* WV2O8 (Cmm2, no. 35): r²SCAN cell length a 3.693 Å, b-axis lattice constant 19.27 Å, crystallographic density D_x 4.862 g/cm³, mean nearest-neighbour distance 1.742 Å, longest V bond length in the first coordination shell 1.998 Å
* RuGa2 (Fddd), at 1.5 GPa: HSE cell length a 4.711 Å, b-axis lattice constant 8.138 Å, c-axis length 8.660 Å, crystallographic density D_x 9.624 g/cm³, mean nearest-neighbour distance 2.549 Å, shortest Ru–neighbor distance in the first coordination shell 2.549 Å [lab value: RuGa2 (orthorhombic TiSi2 type, Fddd): a = 8.19, c = 8.712 Å (ceramic, powder XRD, on the paper's own axes)]
* Tl2Cd2S3O12 (P213, no. 198): HSE cell length a 10.524 Å [lab value: a = 10.374 Å (diffraction)]
* CsGeB3O7 (Pna21, no. 33): optB86b-vdW cell length a 9.578 Å, b-axis lattice constant 9.711 Å, c-axis length 7.031 Å [lab value: a = 9.542, b = 9.823, c = 7.009 Å (293 K, diffraction, on the paper's own axes)]
* GaZn2 (I4/mmm, no. 139): r²SCAN cell length a 3.601 Å, c-axis length 7.392 Å
* η-Sn4Au (Ccce, no. 68), (001) plane strained biaxially by -0.8%: r²SCAN cell length a 6.438 Å, b-axis lattice constant 11.94 Å, c-axis length 6.574 Å, crystallographic density D_x 8.834 g/cm³, mean nearest-neighbour distance 2.883 Å, shortest Au–neighbor distance in the first coordination shell 2.883 Å [lab value: Sn4Au (Ccce): a = 6.516 Å (298 K, Bond X-ray diffractometry, on the paper's own axes); unstrained Sn4Au (η, PtSn4 type, Aea2): density = 9.2 g/cm³]
* SnCaTe2 (P4/mmm, no. 123): HSE cell length a 4.500 Å, c-axis length 6.410 Å, crystallographic density D_x 5.296 g/cm³, mean nearest-neighbour distance 3.182 Å
* NbTaTi (P3m1, no. 156): GGA-PBEsol cell length a 4.591 Å, c-axis length 2.826 Å, crystallographic density D_x 10.36 g/cm³, mean nearest-neighbour distance 2.780 Å
* Al2GaP3 (Imm2, no. 44), (001) plane strained biaxially by +3%: GGA-PBEsol cell length a 3.978 Å, b-axis lattice constant 11.93 Å, c-axis length 5.290 Å, crystallographic density D_x 2.865 g/cm³, mean nearest-neighbour distance 2.387 Å, shortest Al–neighbor distance in the first coordination shell 2.388 Å
* CuRhZrSc (F-43m, no. 216): r²SCAN cell length a 6.503 Å, crystallographic density D_x 7.309 g/cm³, mean nearest-neighbour distance 2.816 Å, shortest Cu–neighbor distance in the first coordination shell 2.816 Å, longest Cu bond length in the first coordination shell 2.816 Å
* Pt5Yb (Cm, no. 8), (001) plane strained biaxially by +1%: GGA-PBEsol cell length a 9.123 Å, b-axis lattice constant 5.304 Å, c-axis length 5.197 Å, crystallographic density D_x 18.64 g/cm³, mean nearest-neighbour distance 2.707 Å, shortest Pt–neighbor distance in the first coordination shell 2.607 Å
* BiSeI (Pnma): r²SCAN cell length a 8.959 Å, b-axis lattice constant 4.258 Å, c-axis length 11.03 Å, crystallographic density D_x 6.550 g/cm³, mean nearest-neighbour distance 2.889 Å, average distance between I and its 2 nearest neighbours 3.232 Å [lab value: a = 8.707, b = 4.22, c = 10.584 Å (on the paper's own axes), density = 7.16 g/cm³ (298 K, X-ray)]